Simulation summary

Task: estimate the BLYP result for AuRhO2 (space group R-3m) ([1-100]–[0001] shear strain: +5.4%) (remark: doubtful).
Answer: calculated direct band gap 0.899 eV

Q: What does HISS give for SrY2F8 (space group C2/m) (uniaxial [001] strain of -1.5%)?
A: The calculated direct band gap is 10.62 eV.

Q: What does r2SCAN+SOC give for ordered Hg0.5Mg0.5C2N2S2 (space group I-4)?
A: The calculated direct band gap is 3.135 eV.

Q: What does DD-r2SCANH give for Mg3ScGaO6 (space group R3m)?
A: The calculated direct band gap is 5.932 eV.

When Ca3GeO (Imma) is measured, the optical gap is 0.8 eV (from a Tauc plot for a direct gap, at room temperature, by diffuse reflectance, on a pressed powder).
Task: estimate the HSE06 result for cubic antiperovskite Ca3GeO (space group Pm-3m) (+3% biaxial strain parallel to (001), zero out-of-plane strain).
Answer: calculated direct band gap 0.397 eV

Q: What does LAK give for MgScNO (space group P4/mmm)?
A: The calculated direct band gap is 1.535 eV.

Task: estimate the PBEsol result for CsZn2BO3Cl2 (space group R32) ((0001) biaxial strain, ε = -1%).
Answer: calculated direct band gap 4.249 eV

Q: What does r2SCAN give for ordered Sc0.8In0.2N (space group I4/m)?
A: The calculated direct band gap is 1.837 eV.

Task: estimate the WC result for CsNaS (space group R-3m).
Answer: calculated direct band gap 2.146 eV

Q: What does r2SCAN give for ordered CsTa0.75Nb0.25O3 (space group Im-3m)?
A: The calculated direct band gap is 2.070 eV.

Q: What does r2SCANh give for ordered Li2Sn0.5Si0.5S3 (space group P1) (+4.5% [100] uniaxial strain, lateral dimensions fixed)?
A: The calculated direct band gap is 3.467 eV and the median energy of optical transitions is 7.742 eV.

Task: estimate the PBEsol+SOC result for ordered In0.25Ga0.5Al0.25P (space group P3m1) (fixed InGa2AlAs4 cell).
Answer: calculated direct band gap 0.581 eV

Task: estimate the HSE06 result for BaSb2As2O11 (space group R-3m) (remark: doubtful: two programs disagree under PBEsol).
Answer: calculated direct band gap 3.043 eV

Q: What does revM06 give for La2GeCl2 (space group R-3m)?
A: The calculated direct band gap is 2.163 eV.

Q: What does HSE06+D3 give for Ge2S3H2 (space group R-3) (at 3 GPa)?
A: The calculated direct band gap is 3.443 eV.

When Se (P3221) is measured, the smallest direct gap is 1.95 eV (at an unstated temperature).
Task: estimate the HSE06 result for trigonal Se (space group P3_221).
Answer: calculated direct band gap 1.088 eV